Computed values

| crystal | symmetry | case | theory | remark | calculated E$_g$^dir [eV] | measured |
|---|---|---|---|---|---|---|
| rhombohedral NaPCO | R3m | - | DFT-PBE | doubtful: it relaxed to a cell whose proportions differ from the given one's by over 8% | 3.344 | - |
| AgP$_2$BiS$_6$ | - | sheet, in the AgP$_2$BiSe$_6$ lattice | HSE06+D3(BJ) | doubtful: a control may not isolate what it is meant to, or may not be quite as described | 3.137 | - |
| BAl2N3 | P3m1 | at 9 GPa | PBE+D2 | - | 4.073 | - |
| tetragonal Al$_2$GaScN$_4$ | P4mm | - | PBE0 | - | 2.608 | - |
| BC2N | P2221 | +2% uniaxial strain along [001] | HSE06@PBE | - | 3.515 | - |
| Ga4Al2As5Sb | Pm | - | LAK | - | 1.011 | - |
| cuprite (cuprous oxide) | - | shear strain of +1.5% between the [001] and [110] directions | DFT (LDA) | - | 0.449 | unstrained Cu2O (cuprite, Pn-3m): band gap = 2.17 eV |
| fluorite-type SrCl2 | Fm-3m | -4.5% uniaxial strain along [111] | GW (G0W0@PBE) | - | 8.026 | unstrained SrCl2 (Fm-3m): band gap = 7.5 eV |
| trigonal magnesium germanium nitride | P3m1 | - | GW (G0W0@PBE) | - | 1.218 | MgGeN2 (Pna21): band gap = 4.28 eV (film, optical transmittance) |
| rhombohedral GaInN$_2$ | R3m | - | DFT-HSE06 | - | 1.274 | In0.5Ga0.5N (alloy, wurtzite, P63mc): band gap = 1.75 eV (film, 295 K, optical absorption) |
| trigonal lanthanum yttrium oxide | P3m1 | at a pressure of 1.5 GPa | DFT (LDA) | - | 4.303 | - |
| tetragonal GaBAs$_2$ | P-4m2 | - | DFT-PBEsol | - | 0.575 | - |
| cubic rubidium telluride | Fm-3m | in the K$_2$Te lattice | PBE0 | - | 4.080 | - |
| marcasite iron disulfide | - | at a pressure of 10 GPa | GW (G0W0@LDA) | - | 1.286 | - |
| rhombohedral AlBP$_2$ | R3m | - | HSE06@PBE | - | 2.371 | - |
| alpha-Ga2O3 | R-3c | (0001) surface, 9.1 Å film | PBE0@PBE | - | 5.058 | bulk Ga2O3 (corundum, R-3c): smallest direct gap = 5.32 eV |
| trigonal Ga$_5$InP$_5$As | P3m1 | uniaxial strain ∥ [0001]: -1% | BLYP | - | 0.809 | - |
| GaAlN2 | R-3m | +2% biaxial strain in the (11-20) plane | r²SCAN+D4 | - | 3.114 | - |
| half-Heusler NiScSb | - | at a pressure of 10 GPa | DFT-HSE06 | - | 1.902 | - |
| Sn4S7Se | R3m | -2.4% biaxial strain in the (10-10) plane | HSE06@PBE | - | 1.437 | - |
| tetragonal InPS$_4$ | I-4 | - | GW (G0W0@PBE) | - | 3.744 | band gap = 3.44 eV |
| BaMg2P2 | P-3m1 | on the lattice of BaCd2P2 | DFT (LDA) | - | 1.657 | - |
| Sc2GaAlO6 | R3 | - | SCAN | - | 5.082 | - |
| galena (lead sulfide) | Fm-3m | - | WC | - | 0.326 | smallest direct gap = 0.41 eV (rocksalt, 300 K, direct) |
| zinc-blende aluminum antimonide | - | - | GW (G0W0@PBE) | - | 2.225 | smallest direct gap = 2.3 eV (zincblende, 0 K, at zone centre) |
| tetragonal B$_2$AlP$_2$Sb | I-4m2 | - | DFT-PBEsol | doubtful: the gap is so narrow that the bands may be crossed or inverted | 0.094 | - |
| trigonal AlInCu$_2$O$_4$ | P-3m1 | under biaxial strain of +1.6% in the (0001) plane, other dimensions fixed | HSE03 | - | 2.991 | - |
| MoSeTe | - | sheet, bilayer, parallel stacking, Te over Se | DFT (LDA) | - | 0.870 | - |
| rhombohedral AlBAs$_2$ | R3m | - | DFT-PBE | - | 0.553 | - |
| scheelite-type BaMoO4 | I41/a | at 12 GPa | DFT (LDA) | - | 4.091 | BaMoO4 (scheelite, I41/a) at ambient pressure: optical gap = 4.3 eV (powder, solid-state synthesis at 900 C, crystallite size 154 nm, UV-Vis absorption) |
| cubic HfSr$_2$GeO$_6$ | Fm-3m | in the Sr$_2$HfSnO$_6$ lattice | DFT (LDA) | - | 3.082 | - |
| titanium dioxide | - | (001) film, t ≈ 9 Å, outermost O atoms replaced with Se | DFT-HSE06 | - | 2.917 | - |